Crystal & Symmetry & Case & Theory & Remark & Result & observed \\
\hline
NaLaO2 & R-3m & - & PET-OMAD-S (machine-learned potential) & without LO-TO splitting & highest Γ-point phonon frequency 492 cm^-1 & - \\
theta-Al2Cu & I4/mcm & at 3 GPa & DFT (LDA) & - & V/N 13.6 Å³/atom & Al2Cu (I4/mcm) at ambient pressure: volume = 14.96 Å³/atom (diffraction) \\
rock-salt BaS & - & biaxially strained by +1.5% in the (111) plane & DFT (PBEsol) & - & hole effective mass (harmonic mean over directions) 0.568 m₀; polycrystalline shear modulus in the Voigt-Reuss-Hill approximation 25.33 GPa; modulus of elasticity (Hill average) 63.62 GPa; E(ε) − E(0) 3.005 meV atom⁻¹; avg. in-plane stress (+ = tension) 1.040 GPa & - \\
PbSn$_2$GeS$_4$ & R3m & - & r2SCAN, averaged at 300 K & - & mean hole effective mass m$_h$* 0.21 m₀ & - \\
SrGaGeH & P3m1 & +1% biaxial strain in the (0001) plane & DFT (PBEsol) & - & relative change in the (0001) interplanar spacing -0.657 % & - \\
AgAu$_2$ & I4/mmm & wavelength: 633, thickness: 10 & DFT (r2SCAN) & - & yellowness (b*) 37; CIELAB chroma 37; solar-weighted absorptance of a planar surface 18 %; daylight transmittance at a film thickness of 10 nm 64 %; width of the hyperbolic energy window 0.00 eV; absolute reflectance anisotropy between polarizations at 633 nm 6 points & - \\
Y$_2$Cu$_2$CdTe$_5$ & R3m & - & DFT (r2SCAN) & - & E$_f$ -0.94 eV/atom & - \\
calcite-type ScBO$_3$ & - & - & DFT (r2SCAN) & - & E$_f$ -3.27 eV/atom & - \\
K$_2$PtAt$_6$ & I4/mmm & - & hybrid DFT (HSE06) & - & calculated direct band gap 0.32 eV & - \\
MgSn$_2$GeO$_4$ & Pm & 2D form, 1 ML & r2SCAN+rVV10 & - & cleaving energy 0.46 J/m² & - \\
Fr$_2$CuTaS$_4$ & C2 & - & r2SCAN+rVV10 & - & V/N 31.2 Å³/atom & - \\
CuInTe2 & I-42d & - & DFT (r2SCAN) & - & V/N 30.3 Å³/atom & volume = 29.33 Å³/atom (diffraction) \\
BaSrIrH$_5$ & P4/nmm & - & DFT (r2SCAN) & - & V/N 15.2 Å³/atom & - \\
wurtzite ZnTe & P6$_3$mc & - & Stillinger-Weber (force field) & - & V/N 28.4 Å³/atom & volume = 27.59 Å³/atom (diffraction) \\
C15 LaNi2 & Fd-3m & - & DFT (PBEsol) & - & B$_0$ 117 GPa & - \\
B7Se2 & C2/m & - & r2SCAN+rVV10 & - & E$_f$ -0.13 eV/atom & - \\